Y5Co2Ir in I4/mcm by r²SCAN => energy of formation -0.31 eV per atom
Rb15Ag8Tb8CuCl48 in Fmm2, #42 by r2SCAN+rVV10 => density 3.65 g/cm³, energy above competing phases 45 meV/atom
zircon-type ScAsO4 in I41/amd, #141, F_O, Δμ at the growth limit of lowest defect ΔH_f by r2SCAN with HSE06 band edges => formation energy with Fermi level in mid gap 1.18 eV
Ba3Ga3Si(101) in Imm2, #44, terminated by half a layer of Ba, with Ga, Ba and Ga beneath by r²SCAN => work function 2.39 eV
double perovskite Ca2FeTaO6 by r2SCAN+U and HSE06 => static permittivity 33.1 [experiment: Ca(Fe0.5Ta0.5)O3 (alloy, perovskite): static permittivity 32 (ceramic, microwave frequency)]
In2Se in P63/mmc, #194, at a pressure of 4 GPa by r²SCAN => calculated band gap 0.00 eV
RbKSe in Pnma, #62 by r2SCAN+D3(BJ)-ATM => volume 35.3 Å³ per atom
Cu2PtNi in Pmmm, #47 by vdW-DF-C09 => calculated band gap 0.00 eV
naquite (FeSi), V_Fe×, at the Fe-rich extreme by r²SCAN => defect formation energy 1.07 eV
SrTc2O8 in R-3, #148 by r²SCAN => highest phonon frequency 988 cm-1, highest longitudinal phonon frequency at gamma 988 cm-1, mean phonon frequency 381 cm-1, Debye temperature of the mean phonon frequency 731 K, widest phonon gap 505 cm-1, zero point energy 70.8 meV/atom
Ba2AgCuSe2F2 in P-4m2, #115 by r²SCAN (remark: has imaginary modes) => most imaginary phonon frequency -24 cm-1, highest phonon frequency 344 cm-1, highest longitudinal phonon frequency at gamma 344 cm-1
Sn(100) on Al-ended Ta2AlC(0001) (211 MAX structure) by r2SCAN+rVV10 => work of separation 1.83 J/m², work of adhesion (at most twice the metal's surface energy) 1.19 J/m², contact angle 0 degrees, spacing 2.50 Å
c-BP, single point on the r2SCAN geometry by G0W0@r2SCAN => calculated band gap 2.15 eV [experiment: band gap 2.0 eV (300 K)]
Sc3Co4Ga2 in C2/m, #12 by r²SCAN => electrons per atom (filled shells, Ga 4p) 2.9, band centre from the Fermi level (filled shells, Ga 4p) -3.04 eV
Mo2Pd4Pt3 in P-1, #2 by r²SCAN => colour CIELAB (L*) 86, colour CIELAB (a*) 0.00, colour CIELAB (b*) -1, colour CIELAB (C*) 1
Ti2Ta2Ru3Cu in R3m, Ag substituting for Cu, 1 in 4 by r²SCAN => lattice constant a 4.407 Å, lattice constant c 21.65 Å, mean distance from the doped site to its 8 nearest neighbours 2.746 Å, change in volume per atom 1.058 %
ScNaF4 in P4/mmm, #123 by SevenNet-0 (machine-learned potential) => lowest optical phonon at the zone centre (negative if imaginary) 113.4 cm⁻¹
RbAgIBr6 in Imm2, #44 by r2SCAN+rVV10 => calculated band gap 0.36 eV
Ti4MnAl3 in P4/mmm, (201) surface by PBEsol => work function 4.54 eV
V2Os3Si2 in R3m, #160 by r²SCAN => plasma frequency 0.49 eV, rms Fermi velocity 1.79 ×10⁵ m/s, resistivity times mean free path 403 ×10⁻¹⁶ Ω m², lowest plasma frequency 0.42 eV, highest plasma frequency 0.52 eV, resistivity times mean free path along best axis 347 ×10⁻¹⁶ Ω m²
Hf2ZrNi2 in P4/mbm, #127 by r²SCAN => states at the Fermi level per eV per atom of its element (Hf 5d) 0.81, states at the Fermi level per eV per atom of its element (Zr 4d) 1.19, states at the Fermi level per eV per atom of its element (Ni 3d) 0.36
HfW7 in Im-3m, #229 by r²SCAN => shear modulus 130 GPa, Young's modulus 340 GPa
BiAm3O3 in C2/m, #12 by r²SCAN => bulk modulus 80 GPa
Mg2AsN3 in Cmc21, electrons by r2SCAN with spin–orbit coupling => Seebeck coefficient at 900 K (doping 1e+18 per cm³) -481 μV/K, Seebeck coefficient at 900 K (doping 1e+19 per cm³) -286 μV/K, Seebeck coefficient at 900 K (doping 1e+20 per cm³) -117 μV/K